{"formula": "TaSi31", "sg": "Cm, no. 8", "xc": "r2SCAN", "formation energy [eV/atom]": 0.12}
{"formula": "Li2AgAsS4", "sg": "I-42m", "xc": "HSE06", "formation energy [eV/atom]": -0.68}
{"formula": "Pb2NiF6", "sg": "P42/ncm", "xc": "r²SCAN+U", "formation energy [eV/atom]": -2.50}
{"formula": "Nb8Ru3Zn", "sg": "P4/mmm, no. 123", "xc": "PBEsol", "formation energy [eV/atom]": -0.10}
{"formula": "KRbAgRhF6", "sg": "F-43m", "xc": "WC", "formation energy [eV/atom]": -2.07}
{"formula": "Rb2PuBr2Cl4", "sg": "C2/m, no. 12", "xc": "r²SCAN+U", "formation energy [eV/atom]": -2.08}
{"formula": "Au2AgCu2Sn2", "sg": "C2/m", "xc": "r²SCAN+SOC", "remark": "doubtful: it includes the strain energy of another functional's geometry", "formation energy [eV/atom]": 0.05}
{"formula": "YCu2ScO2Se2", "sg": "P4mm, no. 99", "xc": "r2SCAN", "formation energy [eV/atom]": -2.09}
{"formula": "PbCdMn2F8", "sg": "Cmmm, no. 65", "xc": "r²SCAN+U", "formation energy [eV/atom]": -2.69}
{"formula": "Mo4Co3Ir3", "sg": "P3m1, no. 156", "xc": "r2SCAN", "formation energy [eV/atom]": 0.12}
{"formula": "NaRaCuF6", "sg": "P312, no. 149", "xc": "r2SCAN", "formation energy [eV/atom]": -2.81}
{"formula": "Ba4Mo3O10", "sg": "I4/mmm, no. 139", "xc": "r2SCAN", "formation energy [eV/atom]": -2.67}
{"formula": "ZrSn2", "sg": "I41/amd", "xc": "r2SCAN", "formation energy [eV/atom]": -0.32}
{"formula": "C49 HfGe2", "xc": "r2SCAN", "formation energy [eV/atom]": -0.49}
{"formula": "TaNb14Zn", "sg": "P4/mmm", "xc": "r2SCAN", "formation energy [eV/atom]": 0.00}
{"formula": "Li6CuCl8", "sg": "I4/mmm, no. 139", "xc": "r²SCAN+U", "formation energy [eV/atom]": -1.79}
{"formula": "RbYIn2I6", "sg": "R3, no. 146", "xc": "r²SCAN-L", "remark": "doubtful: it includes the strain energy of another functional's geometry", "formation energy [eV/atom]": -1.30}
{"formula": "MgCd2S3", "sg": "Cmc21, no. 36", "xc": "r²SCANh", "formation energy [eV/atom]": -1.12}
{"formula": "Zr5AgBi3", "sg": "P63/mcm, no. 193", "xc": "r2SCAN", "formation energy [eV/atom]": -0.43}
{"formula": "In3Ga3AlP7", "sg": "R3m, no. 160", "xc": "PBEsol", "formation energy [eV/atom]": -0.32}
{"formula": "Y2Ag5F12", "sg": "C2/m, no. 12", "xc": "r2SCAN", "formation energy [eV/atom]": -2.47}
{"formula": "Sc2Rh4PbAl", "sg": "P4/mmm, no. 123", "xc": "rSCAN", "remark": "doubtful: it includes the strain energy of another functional's geometry", "formation energy [eV/atom]": -0.91}
{"formula": "Mg2In2Te5", "sg": "C2, no. 5", "xc": "r²SCAN+rVV10", "formation energy [eV/atom]": -0.68}
{"formula": "BaAs2Cl8", "sg": "C2/m, no. 12", "xc": "PET-MAD-S 1.6+D3(BJ) (machine-learned potential)", "formation energy [eV/atom]": -1.33}
{"formula": "A15 Nb3Sn", "sg": "Pm-3n, no. 223", "lab value": "NbSn0.3333 (alloy, Pm-3n): formation enthalpy = -21.59 kJ/mol (298 K, Knudsen effusion mass spectrometry at high temperature)", "xc": "r2SCAN", "formation energy [eV/atom]": -0.23}
{"formula": "MgBe13", "sg": "Fm-3c, no. 226", "xc": "r2SCAN", "formation energy [eV/atom]": 0.00}
{"formula": "Hf3SnO8", "sg": "Cmmm, no. 65", "xc": "r2SCAN", "formation energy [eV/atom]": -3.18}
{"formula": "BaRh6Ge3Si", "sg": "P-6m2, no. 187", "xc": "r2SCAN", "formation energy [eV/atom]": -0.71}
{"formula": "ScC3Bi4", "sg": "R-3m", "xc": "r²SCAN+rVV10", "formation energy [eV/atom]": -0.05}
{"formula": "Ca2CoTeO6", "sg": "P21/c", "xc": "r²SCAN+U", "formation energy [eV/atom]": -2.25}
{"formula": "TaNbRu2Co2Al2", "sg": "P-4m2, no. 115", "case": "1/1 superlattice", "xc": "PBEsol", "formation energy [eV/atom]": -0.50}
{"formula": "Ta6Cr2MoCo3", "sg": "Immm", "xc": "PBEsol", "formation energy [eV/atom]": -0.11}